Computed values

Hf2Re3Fe (No. 166) was studied in PBEsol, where its formation energy equals -0.36 eV per atom.
NiPO4 (No. 5) was studied in r²SCAN+U, where its states at the Fermi level equals 0.11 per eV per atom.
marcasite FeTe2 (No. 58) was studied in HSE06, where its calculated least direct gap equals 1.68 eV.
FeSi4P4 (No. 1) was studied in r2SCAN, where its bulk over shear modulus equals 1.19, its longitudinal sound speed equals 8.65 km/s, its transverse sound speed equals 5.44 km/s, its mean sound speed equals 5.99 km/s, its Debye temperature equals 709 K and its minimum lattice thermal conductivity equals 1.7 W/(m K).
BaSr3ZnAu (Pmm2) was studied in PBEsol (remark: doubtful: the cell and its end members may not have kept one structure), where its energy of mixing from Sr4ZnAu and Ba4ZnAu in the P4/mmm structure equals -0.571 meV/atom.
LaZn3Ti4O12 (No. 204) was studied in r²SCAN+U, where its permittivity at 633 nm (ε1) equals 5.2 and its permittivity at 633 nm (ε2) equals 0.03.
CsLiMgS2 (No. 119) was studied in r²SCAN+rVV10, where its bulk over shear modulus equals 1.52, its longitudinal sound speed equals 4.32 km/s, its transverse sound speed equals 2.56 km/s, its mean sound speed equals 2.83 km/s, its Debye temperature equals 291 K and its minimum lattice thermal conductivity equals 0.62 W/(m K).
NiZrF6 (No. 225) (+1.5% biaxial strain in the (001) plane) was studied in PBE0-1/3, where its lowest optical phonon at the zone centre (negative if imaginary) equals 50.04 cm⁻¹.
Within r2SCAN, Fe3Co (No. 166) is found to have an electrons per atom (filled shells, Fe 3d) of 6.8, a band centre from the Fermi level (filled shells, Fe 3d) of -2.48 eV, an electrons per atom (filled shells, Co 3d) of 7.7 and a band centre from the Fermi level (filled shells, Co 3d) of -2.76 eV.
Within r2SCAN, Mg8PdCu2 (No. 71) is found to have a states at the Fermi level of 0.34 per eV per atom.
sanguite (KCuCl3) (No. 14) was studied in r²SCAN+U+rVV10, where its energy above hull equals 23 meV/atom and its density equals 2.86 g/cm³. Experiment gives it a density of 2.86 g/cm³ (monoclinic).
Within r²SCAN+U, Cu6Ge5O14(CO4) (P1) is found to have a net magnetic moment of 0.00 μB per atom.
CSe2 (No. 136) was studied in r2SCAN, where its mean electron effective mass equals 1.29 electron masses.
Ag12Au3In (No. 123) was studied in r2SCAN, where its plasma frequency equals 7.19 eV, its rms Fermi velocity equals 11.5 ×10⁵ m/s, its resistivity times mean free path equals 11.4 ×10⁻¹⁶ Ω m², its lowest plasma frequency equals 7.19 eV, its highest plasma frequency equals 7.20 eV and its resistivity times mean free path along best axis equals 11.2 ×10⁻¹⁶ Ω m².
Within r2SCAN, Sr2VN3 (No. 15) is found to have a mean Bader charge (Sr) of 1.50 e, a mean Bader charge (V) of 1.88 e and a mean Bader charge (N) of -1.62 e.
Within PBEsol, Ta2SiGe (P2/m) is found to have a density of states within about 0.2 eV of the Fermi level of 0.415 states/eV per atom, a mean Fermi velocity of 7.546 10⁵ m/s, a shear modulus (Hill average) of 80.82 GPa, a Young's modulus (Hill average) of 211.4 GPa, a Poisson's ratio (Hill average) of 0.308 and a longitudinal speed of sound in a polycrystal of 4.914 km/s.
Within HSE06, a substitutional F impurity at the Se site (F_Se) in RhSbSe (No. 198) (remark: further charges may be stable) is found to have a transition level above valence band (+1/0) of 1.14 eV and a transition level below conduction band (+1/0) of 0.05 eV.
Within r2SCAN, Ti2FePt9 (No. 123) is found to have a largest spin moment within a sphere of 3.64 μB.
monoclinic SrSiO3(100) with an InSe(0001) (P63/mmc) overlayer, coincidence cell 3 was studied in r²SCAN+rVV10 with HSE06 band edges, where its valence offset (film less substrate) equals 1.27 eV and its conduction offset (film less substrate) equals -4.07 eV.
Cu2InGa4 (No. 12) was studied in PET-MAD-S 1.6 (machine-learned potential), where its formation energy equals 0.06 eV per atom.
Within r2SCAN, mullite-type Al5O6(BO3) (at 600 K) is found to have a lattice thermal conductivity (a) of 6.1 W/(m K), a lattice thermal conductivity (b) of 3.7 W/(m K) and a lattice thermal conductivity (c) of 4.8 W/(m K).
C4N6 (Cmce) was studied in r²SCAN+rVV10, where its volume equals 13.3 Å³ per atom. In experiments on C4N6 (Cmce), the volume is 14.21 Å³/atom (150 K, diffraction).
Within r2SCAN, alpha-TeO2 (P41212) is found to have a Frohlich mass (hole) of 2.5 m_e and a Frohlich mass (electron) of 1.1 m_e.
LaLu3O6 (No. 146) (on the lattice of LaY3O6) was studied in DSH, where its calculated smallest direct gap equals 6.853 eV.
Within r2SCAN, CoPd2Te2 (P321) (no spin) is found to have a volume of 20.1 Å³ per atom.
Al4As2O9 (No. 55) was studied in r2SCAN, where its field gradient Vzz (As) equals -26.3 ×10²¹ V/m², its field gradient's asymmetry (As) equals 0.04, its quadrupole coupling size (As) equals 198 MHz and its highest NQR line (As) equals 99.0 MHz.
The complex formed by a substitutional Zn impurity at the Ga site and the Ga self-interstitial (Zn_Ga–Ga_i) in monoclinic Ga2O3 was studied in HSE06, where its net spin moment (charge +2) equals 0 μB.
Within r²SCAN+rVV10, Na5Ce3Te8 (R-3m) is found to have a states at the Fermi level of 0.70 per eV per atom.
Within r2SCAN, LiCuMgSe2 (No. 156) is found to have a binding energy of a hydrogen-like donor of 10.2 meV, an orbital radius of a hydrogen-like donor of 47.9 Å and a static permittivity that screens a point charge of 14.7.
SrNi2TeO6 (No. 146) was studied in r²SCAN+U, where its mean Bader basin volume (Sr) equals 15.0 Å³, its mean Bader basin volume (Ni) equals 9.6 Å³, its mean Bader basin volume (Te) equals 8.6 Å³ and its mean Bader basin volume (O) equals 12.3 Å³.
CaSc3Pt8 (No. 160) was studied in r2SCAN, where its interband ε2 (0.5 eV) equals 83, its interband ε2 (0.75 eV) equals 33, its interband ε2 (1 eV) equals 36, its interband ε2 (1.25 eV) equals 35, its interband ε2 (1.5 eV) equals 33 and its interband ε2 (2 eV) equals 32.
Within r²SCAN+rVV10, Y3HfBi5 (No. 193) is found to have an absorption of a small sphere in water (400 to 700 nm) of 12 μm²/μm³ and an absorption of a small sphere in water (700 to 1350 nm) of 4.0 μm²/μm³.